r²SCAN run on Ti3SnO7 (space group P21/m) finished: formation energy per atom = -2.94 eV per atom
WC run on L12 FePt3 (space group Pm-3m) (remark: not the ground state; doubtful: it includes the strain energy of another functional's geometry) finished: formation energy per atom = -0.20 eV per atom; vs experimental value: formation enthalpy -82.6 kJ/mol, or -0.214 eV per atom